Computed values

| crystal | space group | system | functional | result | experiment |
|---|---|---|---|---|---|
| cubic Li2PdSi | #216 | - | r2SCAN | volume per atom 12.9 Å^3/atom | - |
| hexagonal bromide of Millon's base | - | - | r2SCAN+rVV10 | total (electronic + ionic) dielectric constant 15.6 | - |
| Zn2STe | P3m1 | at 1 GPa | LDA | directionally averaged hole effective mass (harmonic mean) 0.254 m_e | - |
| karrooite (MgTi2O5) | Cmcm | - | r2SCAN+U | bulk modulus K 177 GPa | bulk modulus 167 GPa (single crystal, high-pressure single-crystal X-ray diffraction to 8 GPa) |
| rhombohedral ordered LuGa0.5Al0.5O3 | #146 | - | SevenNet-0+D3(BJ) (machine-learned potential) | lowest optical-branch frequency at the BZ center (negative for an imaginary mode) 135.3 cm^-1 | - |
| tetragonal ordered Cd0.5Zn0.5S | #115 | - | Stillinger-Weber (force field) | lowest optical-branch frequency at the BZ center (negative for an imaginary mode) 131.6 cm^-1 | - |
| hexagonal Ca3CrHN3(10-12) surface | #176 | ISPIN = 1 | r2SCAN+rVV10 | γ_surf 1.20 J/m² | - |
| trigonal N2ScY | #156 | - | PBE | lattice parameter a 3.337 Å; length of lattice vector c 16.33 Å | - |
| B2PSb | R3m | - | PBEsol | elastic constant C33 319.9 GPa; elastic constant C44 98.15 GPa; ν (Hill average) 0.169; empirical-model Hv 16.52 GPa; polycrystalline longitudinal sound velocity 7.449 km s⁻¹; vt (polycrystal) 4.700 km s⁻¹ | - |
| YMg | Pm-3m | on the lattice of YZn | r2SCAN | electron-phonon resistivity at 300 K 46.1 μΩ cm | - |
| MgTlBiH | P4/nmm | - | r2SCAN | formation energy from the elements -0.12 eV per atom | - |
| orthorhombic dicalcium silicide | - | - | PBEsol | volume per atom 26.6 Å^3/atom | - |